| Compound | Space group | Case | Method | Remark | Result | observed |
|---|---|---|---|---|---|---|
| face-centered cubic Pt | - | - | PBEsol | - | density of states within about 0.2 eV of the Fermi level 1.784 states/eV per atom; mean Fermi velocity 4.430 10⁵ m/s; Drude plasma energy (mean over directions) 8.838 eV; resistivity times mean free path, ρλ (mean over directions) 3.474 10⁻¹⁶ Ω m² | plasma energy 6.6 eV (300 K, infrared Drude fit) |
| Co1 Ni1 Si2 | P4/mmm, no. 123 | - | PBEsol | - | density of states within about 0.2 eV of the Fermi level 0.522 states/eV per atom; mean Fermi velocity 3.976 10⁵ m/s; Drude plasma energy (mean over directions) 5.410 eV; Drude plasma energy (in the basal plane) 5.555 eV; Drude plasma energy (along c) 5.109 eV; resistivity times mean free path, ρλ (mean over directions) 8.903 10⁻¹⁶ Ω m² | - |
| Si1 W1 | P-6m2, no. 187 | - | r²SCAN | - | density of states within about 0.2 eV of the Fermi level 0.301 states/eV per atom; mean Fermi velocity 5.167 10⁵ m/s; Drude plasma energy (mean over directions) 3.900 eV; Drude plasma energy (in the basal plane) 3.556 eV; Drude plasma energy (along c) 4.510 eV; resistivity times mean free path, ρλ (mean over directions) 18.00 10⁻¹⁶ Ω m² | - |
| Al2 Mg1 | Cmcm, no. 63 | - | r²SCAN | - | density of states within about 0.2 eV of the Fermi level 0.388 states/eV per atom | - |
| C2 Ga1 Nb1 | P-3m1, no. 164 | (11-20) face, 5.3 Å thin film | PBEsol | - | density of states within about 0.2 eV of the Fermi level 0.261 states/eV per atom | - |
| C2 Ga1 Sc2 | I4/mmm, no. 139 | - | PBE | - | density of states within about 0.2 eV of the Fermi level 0.407 states/eV per atom | - |
| Ag1 Pt1 Ru1 Ta1 | F-43m, no. 216 | - | PBEsol | doubtful | density of states within about 0.2 eV of the Fermi level 0.200 states/eV per atom | - |
| C1 Mo1 Ti1 | I4<sub>1</sub>md, no. 109 | - | optB88-vdW | - | density of states within about 0.2 eV of the Fermi level 0.708 states/eV per atom | - |
| Ga2Cu | P-3m1 | on the lattice of Al2Cu | LDA | - | density of states within about 0.2 eV of the Fermi level 0.281 states/eV per atom; mean Fermi velocity 10.69 10⁵ m/s | - |
| Ti | P6/mmm, no. 191 | [1-100] axis strained uniaxially by -0.5% | r²SCAN | - | density of states within about 0.2 eV of the Fermi level 0.794 states/eV per atom; mean Fermi velocity 2.235 10⁵ m/s; Drude plasma energy (mean over directions) 2.750 eV; resistivity times mean free path, ρλ (mean over directions) 19.30 10⁻¹⁶ Ω m²; energy relative to the unstrained cell 0.253 meV/atom; uniaxial stress, positive in tension -0.879 GPa | unstrained Ti (P63/mmc): plasma energy 2.52 eV (Drude fit by eye to infrared optical constants) |
| C54-TiSi<sub>2</sub> | - | P = 8 GPa | WC | - | density of states within about 0.2 eV of the Fermi level 0.354 states/eV per atom | - |
| Ge1 Mo1 Si3 W1 | P4mm, no. 99 | - | revPBE | - | density of states within about 0.2 eV of the Fermi level 0.098 states/eV per atom | - |